DFT results

crystal; space group; system; experimental value; method; result
Tc2OsC; P-3m1, No. 164; -; -; r²SCAN; energy of formation -0.06 eV per atom
HoAu3; C2/m, No. 12; -; -; r²SCAN; "density 16.11 g/cm³; energy above competing phases 17 meV/atom; states at Fermi level 0.32 per eV per atom"
Mn4NF5; C2, No. 5; -; -; r2SCAN+U; net moment 0.00 μB per atom
C; Fd-3m; +1.6% uniaxial strain along [001]; -; r²SCAN; lowest optical phonon at the zone centre (negative if imaginary) 1299 cm⁻¹
Ba2Cr3CoAs4; C2/m, No. 12; -; -; r²SCAN; energy of formation -0.61 eV per atom
zinc blende ZnSe; F-43m, No. 216; under 0.5 GPa; ZnSe (F-43m) at ambient pressure: volume 22.76 Å³/atom (diffraction); r2SCAN+D3(BJ); volume 22.2 Å³ per atom
silver zinc pyrophosphate; P42/mnm, No. 136; gap: own, wavelength: 486, thickness: 500; -; r²SCAN; "calculated Kane energy of the transition across the least direct gap 0.00 eV; refractive index at 486 nm 1.82; birefringence at 486 nm 0.017"
TiAgAl2; P4/mmm; -; -; PET-MAD-S 1.6 (machine-learned potential); "elastic constant C44 59.12 GPa; Poisson's ratio (Hill average) 0.301; longitudinal speed of sound in a polycrystal 5.172 km/s; transverse speed of sound in a polycrystal 2.758 km/s; elastic Debye temperature 362.9 K"
rock salt scandium arsenide; -; -; -; PET-OMat-S (machine-learned potential); "longitudinal speed of sound in a polycrystal 5.588 km/s; transverse speed of sound in a polycrystal 3.235 km/s; elastic Debye temperature 389.3 K"
Tl2BaCr2O8; R-3m, No. 166; -; -; r2SCAN+rVV10; "density 6.26 g/cm³; energy above competing phases -8 meV/atom; cohesive energy 4.92 eV/atom"
MgAlGe; P4/nmm, No. 129; -; -; r²SCAN; net moment 0.00 μB per atom
ZnAl2Se4; I-4; -; -; GGA-PBE; net moment 0.00 μB per atom